{"formula": "BaOsGa3", "sg": "Pm-3m", "xc": "DFT (r2SCAN)", "atomic volume [Å^3/atom]": 22.8}
{"formula": "Rb₃Li₂I₅", "sg": "Immm, No. 71", "xc": "HISS", "atomic volume [Å^3/atom]": 38.5}
{"formula": "L12 PdCu3", "sg": "Pm-3m", "case": "+1% uniaxial strain along [001]", "xc": "DFT (r2SCAN)", "atomic volume [Å^3/atom]": 12.5, "observed": "unstrained PdCu3 (Pm-3m): volume 12.56 Å³/atom (diffraction)"}
{"formula": "Cd2Hg4STe5", "sg": "P3m1", "case": "+0.5% uniaxial strain along [1-100]", "xc": "Stillinger-Weber (force field)", "atomic volume [Å^3/atom]": 32.2}
{"formula": "SrMg2Ti2O7", "sg": "Imm2", "case": "at 4 GPa", "xc": "r2SCAN+rVV10", "atomic volume [Å^3/atom]": 10.7}
{"formula": "Co₂AlGe₂", "sg": "P4/nmm, No. 129", "xc": "r2SCAN+rVV10", "atomic volume [Å^3/atom]": 13.4}
{"formula": "Sr₂AuZn₇", "sg": "P-4m2, No. 115", "xc": "DFT (r2SCAN)", "atomic volume [Å^3/atom]": 20.3}
{"formula": "Ta₂AuN", "sg": "P-3m1, No. 164", "xc": "DFT (r2SCAN)", "atomic volume [Å^3/atom]": 14.6}
{"formula": "Cr₄Ga₂CN", "sg": "P-3m1, No. 164", "xc": "DFT (r2SCAN)", "atomic volume [Å^3/atom]": 11.6}
{"formula": "SrTiIr", "sg": "P4/nmm, No. 129", "xc": "SCAN", "atomic volume [Å^3/atom]": 24.6}
{"formula": "dicobalt boride", "sg": "I4/mcm, No. 140", "case": "+1.6% biaxial strain in the (001) plane", "xc": "hybrid DFT (HSE06)", "atomic volume [Å^3/atom]": 8.8, "observed": "unstrained Co2B (I4/mcm): volume 8.85 Å³/atom (diffraction)"}
{"formula": "Sn2Pb11Si", "sg": "R3m", "xc": "DFT (PBEsol)", "atomic volume [Å^3/atom]": 38.5}